Simulation summary

r²SCAN run on orthorhombic HoPtSi (space group Pnma) finished: atomic volume = 18.3 Å^3/atom
r2SCAN+rVV10 run on orthorhombic CsTbZnSe3 (space group Cmcm), T/K = 600 finished: frequency at 50% cumulative lattice thermal conductivity = 39 cm⁻¹, frequency at 90% cumulative lattice thermal conductivity = 108 cm⁻¹
r²SCAN run on orthorhombic Mg2HfPd3 (space group Cmmm) finished: hyperbolic bandwidth = 0.00 eV, average interband ε₂ between 800 and 2500 nm = 31
r²SCAN run on ScGeO (space group P4/nmm) finished: unscreened intraband plasma energy = 6.60 eV, minimum unscreened plasma energy over polarizations = 0.95 eV, energy of the lowest-lying plasmon = 14.36 eV, plasmonic quality factor −ε_1/ε_2 at 633 nm = 0.39, α_s (opaque sample) = 40 %
r²SCAN run on tetragonal Ca4InO5 (space group I4/m) finished: elastic constant C11 = 198 GPa, elastic constant C12 = 70.9 GPa, elastic constant C13 = 71.5 GPa, elastic constant C33 = 227 GPa, elastic constant C44 = 65.6 GPa, elastic constant C66 = 64.5 GPa
HSE run on beta-ReCl4 (space group P2/c), (011) surface, ending in Cl over Cl, Cl and Cl, from the bulk band edges finished: conduction band minimum below the vacuum level = 5.07 eV
HSE run on tetragonal Ta3Cu (space group P4/mmm) finished: second-order elastic constant C13 = 144.4 GPa, second-order elastic constant C33 = 250.0 GPa, second-order elastic constant C44 = 63.84 GPa, ν_H = 0.353, longitudinal wave speed c_L in a polycrystal = 4.238 km s⁻¹, polycrystalline transverse sound velocity = 2.018 km s⁻¹
HSE run on monoclinic gallium(III) oxide, Al_Ga–N_O complex finished: E_bind for E_F at midgap (> 0 is attractive) = -0.11 eV, E_bind for E_F at the CBM (> 0 is attractive) = -0.17 eV, E_bind for neutral defects (> 0 is attractive) = -0.11 eV
r2SCAN+rVV10 run on monoclinic CsRbCu2Se2 (space group P21/m) finished: energy above the hull (EAH) = 1 meV per atom, cohesive energy (E_coh) = 3.36 eV/atom, calculated density = 4.15 g/cm3
r2SCAN+rVV10 run on LiBaLaS3 (space group Pnma) finished: density-of-states mass of conduction electrons = 0.82 m_e, CB effective density of states at 300 K = 1.9e+19 per cm³, CB1–CB2 separation = 0.40 eV, hole effective mass = 1.4 m_e, hole density-of-states effective mass = 1.5 m_e, effective density of states at the valence band edge at 300 K = 4.8e+19 per cm³
r²SCAN run on tetragonal CaCoIrB2 (space group I-4m2) finished: density of states at the Fermi energy including spin-orbit interaction = 0.15 per eV per atom, E_coh (SOC) = 5.59 eV/atom
r²SCAN run on V3IrRh (space group Cmcm) finished: calculated density = 10.94 g/cm3, mean NN distance = 2.528 Å, unit-cell edge length a = 4.156 Å, lattice parameter b = 15.76 Å, length of lattice vector c = 4.153 Å
HSE run on rhombohedral Cd3HgSe4 (space group R3m) finished: formation enthalpy = -0.65 eV/atom
r²SCAN run on Ni impurity in Cu finished: concentration coefficient of the stacking fault energy (SFE) = 2.34 mJ/m² per at.%, stacking fault energy at zero solute concentration = 51.1 mJ/m², solute misfit volume = -1.34 Å³
r2SCAN with HSE06 band edges run on GdSi2/Si(001), with Be segregated at the interface (remark: this method failed its lab check; 4f levels left out) finished: n-type SBH = 0.36 eV, p-type SBH = 0.76 eV
r2SCAN0 run on reidite-type hafnium silicate finished: calculated smallest valence-to-conduction band separation at the same k-point = 8.09 eV, calculated fundamental gap including spin–orbit effects = 7.92 eV, calculated density = 7.83 g/cm3, ΔE vs. competing phases = 69 meV per atom [experiment: density 7.76 g/cm³ (scheelite type); HfSiO4 (amorphous): band gap 6.0 eV]
r²SCAN run on cubic nickel triphosphide (space group Im-3) finished: formation enthalpy = -0.33 eV/atom [experiment: formation enthalpy -48 kcal/mol (298 K)]
HSE run on monoclinic Ga3AlN4 (space group Cm) finished: calculated smallest valence-to-conduction band separation at the same k-point = 3.71 eV, calculated fundamental gap including spin–orbit effects = 3.70 eV [experiment: Al0.25Ga0.75N (alloy, amorphous): optical gap 4.1 eV (film, from transmission cutoff near 300 nm, UV-visible transmission); Ga3AlN4 (alloy, P63mc): band gap 3.95 eV (film, 106 nm, 300 K, spectroscopic ellipsometry)]
evGW0@PBEsol run on low cristobalite (silica), (001) in-plane biaxial strain of +0.5% finished: calculated VBM–CBM gap = 8.99 eV [experiment: unstrained SiO2 (hexagonal, P3121): band gap 8.9 eV (direct)]
r2SCAN+rVV10 run on monoclinic thallium(III) selenide (space group C2/c) finished: formation enthalpy = -0.26 eV/atom
HSE06 with spin–orbit coupling run on orthorhombic La3BiO7 (space group Cmcm), conduction-band electrons finished: 300 K Seebeck coefficient when doped to 1e+18 carriers per cubic centimeter = -443 uV/K, 300 K Seebeck coefficient when doped to 1e+19 carriers per cubic centimeter = -250 uV/K, 300 K Seebeck coefficient when doped to 1e+20 carriers per cubic centimeter = -92 uV/K, 300 K Seebeck coefficient when doped to 1e+21 carriers per cubic centimeter = -24 uV/K
r²SCAN run on tetragonal AuSi2As4 (space group I-42m) finished: Au-5d N(E_F) per eV per Au atom = 0.15, Si-3p N(E_F) per eV per Si atom = 0.086, As-4s N(E_F) per eV per As atom = 0.053, As-4p N(E_F) per eV per As atom = 0.51
r2SCAN0 run on RbErO2 (space group R-3m) finished: atomic volume = 16.4 Å^3/atom [experiment: volume 16.66 Å³/atom (diffraction)]
r²SCAN run on K3Na2LiTeO6 (space group Cc) finished: band gap pressure coefficient = 90.2 meV/GPa, calculated band gap volume deformation potential = -5.47 eV, calculated rate of change of the minimum vertical gap with the natural logarithm of volume = -5.44 eV, incompressibility K = 60.6 GPa